Task: estimate the PET-MAD-S 1.6 (machine-learned potential) result for Nb2MoO8 (Cmm2).
Answer: V/N 14.0 Å³/atom

Task: estimate the r2SCAN result for trigonal PtMgSbO6 (P-31c, no. 163).
Answer: shear modulus 67.7 GPa, Young's modulus (Y) 174 GPa, Poisson ratio 0.29, theoretical density 7.12 g/cm³, bulk modulus (K) 125 GPa and universal anisotropy index A^U 0.63

Task: estimate the r2SCAN result for Ca3P2 (R-3c).
Answer: V/N 29.0 Å³/atom

Task: estimate the r2SCAN result for YCoHfN3 (Pmmn) (remark: the magnetic order is undecided).
Answer: magnetic moment 0.18 μB/atom

Task: estimate the PBEsol result for cubic NiGe2 (Fm-3m, no. 225).
Answer: V/N 15.2 Å³/atom

Task: estimate the r2SCAN+rVV10 result for Tl2Se3 (C2/c).
Answer: convex hull distance ΔE_hull 36 meV/atom, cohesive energy of the solid 2.82 eV atom⁻¹, theoretical density 7.78 g/cm³ and formation energy with SOC -0.209 eV atom⁻¹

In experiments on CsSnS3 (P-1), the band gap is 2.44 eV (triclinic).
Q: What does HSE06 give for CsSnS3 (P-1)?
A: The computed band gap is 2.72 eV.

Task: estimate the r2SCAN result for orthorhombic Ru2TiSc2 (Cmmm, no. 65).
Answer: DOS at E_F 0.45 per eV per atom

Q: What does PET-OMAD-S (machine-learned potential) give for Mg4Hg3O7 (I4/mmm)?
A: The minimum optical phonon frequency ω_min at the Γ point (imaginary modes negative) is 17.90 cm-1.

Q: What does r2SCAN+SOC give for electron carriers in rhombohedral Mg2Y3Sb3O14 (R-3m, no. 166)?
A: The thermopower at 600 K for a doping level of 1e+18 cm⁻³ is -471 uV/K, the thermopower at 600 K for a doping level of 1e+19 cm⁻³ is -277 uV/K and the thermopower at 600 K for a doping level of 1e+20 cm⁻³ is -109 uV/K.

Experimentally, Ti2MgO5 (Cmcm) has a highest zone-centre phonon of 784 cm⁻¹ (at room temperature, by Raman spectroscopy, on a powder).
Q: What does r2SCAN give for orthorhombic Ti2MgO5 (Cmcm, no. 63) (remark: without LO-TO splitting)?
A: The highest optical phonon frequency at Γ is 983 cm-1.

Task: estimate the r2SCAN+rVV10 result for Tl2MnU2Se6 (C2/m).
Answer: mean Bader atomic volume of thallium 32.0 Å³, mean Bader atomic volume of manganese 13.2 Å³, mean Bader atomic volume of uranium 20.7 Å³ and mean Bader atomic volume of selenium 33.8 Å³

Task: estimate the r2SCAN with HSE06 band edges result for P substituting for As (P_As) in skutterudite IrAs3 (growth conditions most conducive to defect formation).
Answer: formation energy at the VBM for charge state 0 0.15 eV

Q: What does r2SCAN, harmonic give for orthorhombic Bi4Cs3 (Immm, no. 71)?
A: The highest r2SCAN phonon frequency is 114 cm-1, the lowest cell-doubling phonon frequency (r2SCAN, negative if imaginary) is 2 cm-1, the upper-to-lower edge frequency ratio of the lowest phonon band gap (r2SCAN, 1 if no gap) is 1.4 and the volumetric lattice heat capacity C_V/V at 298 K from r2SCAN harmonic phonons is 0.799 MJ/(m³·K).

Task: estimate the r2SCAN result for monoclinic GaZn3Sr4 (Pm, no. 6) (element: H).
Answer: average binding energy of interstitial H 0.67 eV, volumetric swelling on hydrogen uptake -0.1 %, hydrogen uptake in atoms per formula unit 1, energy above competing phases after full H insertion 39 meV/atom and average volume change per H atom added -0.17 Å³

Q: What does r2SCAN give for monoclinic Zn2Ba2ClF7 (P21/m, no. 11)?
A: The electron density-of-states effective mass is 0.55 m_e, the electron effective density of states (Nc) at 300 K is 1e+19 cm⁻³, the energy separation between the two lowest conduction bands is 1.91 eV, the hole effective mass m_p* is 2.7 m_e, the m_dh* is 11 m_e and the effective valence band density of states (300 K) is 8.6e+20 cm⁻³.

Task: estimate the r2SCAN result for rhombohedral AlCu2PtSc4 (R-3m, no. 166).
Answer: ħω_p (intraband, unscreened) 3.87 eV, minimum Drude plasma frequency over polarization directions 3.22 eV, lowest-energy plasmon 13.33 eV, Q_LSP (−ε′/ε″) at 633 nm 0.16, solar absorptance α_s (opaque) 44 % and visible light transmittance of a 10 nm film 35 %

Q: What does r2SCAN give for orthorhombic Ni4SrBa3O8 (Imm2, no. 44)?
A: The V/N is 15.3 Å³/atom.

Task: estimate the r2SCAN+rVV10 result for a LaNi2(110)/cubic HfO2(110) stack.
Answer: shortest interfacial contact distance 1.91 angstrom and interface dipole (ID) 0.00 eV

Q: What does r2SCAN give for PtZnIn4 (P4/mmm)?
A: The B_0 is 72 GPa.

Task: estimate the r2SCAN+rVV10 result for a ZrSi2(021)/BiI3(01-12) stack (remark: this method failed a lab check: work of separation).
Answer: interfacial work of separation 0.535 J/m^2

Q: What does r2SCAN give for trigonal VSrSbO6 (P-31c, no. 163)?
A: The main component V_zz of the EFG tensor at Sr is -2.71 ×10²¹ V/m², the strontium electric field gradient (EFG) asymmetry parameter is 0.00, the Sr quadrupolar coupling magnitude is 20.0 MHz, the highest pure quadrupole resonance frequency of strontium is 3.33 MHz, the main component V_zz of the EFG tensor at V is 0.102 ×10²¹ V/m² and the vanadium electric field gradient (EFG) asymmetry parameter is 0.00.

Q: What does r2SCAN shifted to the HSE06 gap give for double perovskite NbDySr2O6 (remark: 4f levels left out)?
A: The direct optical absorption onset E_onset at 1 μm⁻¹ is 5.06 eV, the computed E_onset − E_g is 0.18 eV, the direct optical absorption onset E_onset at 10 μm⁻¹ is 5.22 eV, the direct absorption coefficient at 589 nm is 0.00 per μm and the ideal solar cell efficiency for a 0.5 μm thick absorber with direct absorption only is 0.0 %.

Q: What does r2SCAN+SOC give for tetragonal Fe8Cr4Y (I4/mmm, no. 139)?
A: The magnetic anisotropy energy (MAE) is 0.058 meV per magnetic atom, the magnetic hardness parameter is 0.85, the theoretical limit of the magnetic energy product (BH)_max is 226 kJ/m³ and the spin magnetisation is 1.07 T.

Q: What does RPBE give for Cs8Pt (I4/m) (compare: mixture)?
A: The RPBE equilibrium volume is 103.76 Å³/atom and the RPBE formation energy is 0.037 eV atom⁻¹.

Q: What does dielectric-dependent PBE0 give for amorphous Al0.5Ti0.5O1.5N0.17 on 4H-SiC (remark: a learned potential made the glass)?
A: The computed E_g,ins is 4.871 eV.

Task: estimate the r2SCAN+rVV10 result for monoclinic CuKCsBr4 (P21/m, no. 11).
Answer: magnetic moment 0.00 μB/atom

Q: What does r2SCAN give for the (103) surface of tetragonal Al2SiO5 (P42/mnm, no. 136)?
A: The surface energy σ is 0.86 J/m^2.

Q: What does r2SCAN give for the (210) surface of Nb3P (P42/n)?
A: The surface energy σ is 2.29 J/m^2.

Task: estimate the r2SCAN+rVV10 result for monoclinic InCdTlBr4 (P21/m, no. 11).
Answer: mean Bader atomic volume of thallium 31.9 Å³, mean Bader atomic volume of cadmium 20.1 Å³, mean Bader atomic volume of indium 30.4 Å³ and mean Bader atomic volume of bromine 37.9 Å³

Task: estimate the r2SCAN result for orthorhombic AlPd5Sc6 (Cmmm, no. 65).
Answer: ε″ (interband, 0.5 eV) 62, ε″ (interband, 0.75 eV) 41, ε″ (interband, 1 eV) 22, ε″ (interband, 1.25 eV) 13, ε″ (interband, 1.5 eV) 9.5 and ε″ (interband, 2 eV) 7.7

Task: estimate the r2SCAN result for hexagonal GaCo3Zr2 (P63/mmc, no. 194).
Answer: ε″ (interband, 3 eV) 15 and ε″ (interband, 5 eV) 8.1